DFT results

## RbLiO (rubidium lithium oxide) in Pnma, no. 62
optB86b-vdW results
crystal density: 3.56 g cm⁻³
signed distance to the hull of all other phases (positive above): 6 meV/atom

## Li6NBr2Cl in I4/m
HSE06 results
theoretical bandgap: 3.49 eV

## zinc thioaluminate in I-4, no. 82
r²SCAN results
n(Zn 3d) per atom summed over filled states: 10
normalized first moment of the occupied Zn 3d projected density of states about the VBM: -5.81 eV
n(Al 3p) per atom summed over filled states: 1.6
n(S 3p) per atom summed over filled states: 4.9
normalized first moment of the occupied S 3p projected density of states about the VBM: -2.10 eV

## NbNiTe5 (niobium nickel telluride) in Cmcm, no. 63, holes
HSE06+SOC results
peak relaxation-time-normalized power factor at room temperature: 0.018 ×10¹⁰ W/(m K² s)
peak relaxation-time-normalized power factor at 600 K: 0.032 ×10¹⁰ W/(m K² s)
peak relaxation-time-normalized power factor at 900 K: 0.0028 ×10¹⁰ W/(m K² s)

## non-crystalline Zr0.9La0.1O0.78N0.78
r²SCAN results
remark: a learned potential made the glass
static dielectric constant: 30.1

## PbHg2Te3 (lead mercury telluride) in P-3m1, no. 164
r²SCAN results
volume per atom: 30.2 Å³ per atom

## intermetallic Pd2Ag3Au in P-3m1, no. 164
r²SCAN results
avg. Bader vol. (Pd): 16.3 Å³
avg. Bader vol. (Ag): 15.7 Å³
avg. Bader vol. (Au): 18.7 Å³

## cubic TlBr (110) with a cubic NaH (100) overlayer
r²SCAN+rVV10 with HSE06 band edges results
ΔEv (NaH relative to TlBr): 0.13 eV
ΔEc (NaH relative to TlBr): 3.17 eV

## BaZnO2 in P3121, -3% uniaxial strain along [1-100]
PBEsol results
volume per atom: 16.3 Å³ per atom
experiment: unstrained BaZnO2 (P3121): volume = 17.00 Å³/atom (diffraction)

## K4Tm3ScSe8 (potassium thulium scandium selenide) in R-3m, no. 166
r²SCAN+rVV10 results
conduction-band effective mass: 0.74 m₀

## Fr2WOCl5 in I4mm, no. 107, +1% biaxial strain in the (001) plane
optB86b-vdW results
remark: doubtful: the average over energy may be far from the value at the Fermi level itself, and can even change the other way
density of states within about 0.2 eV of the Fermi energy: 0.525 states/eV per atom

## SnPb3Se2Te2 in Fmm2, no. 42
WC results
formation energy per atom: -0.44 eV atom⁻¹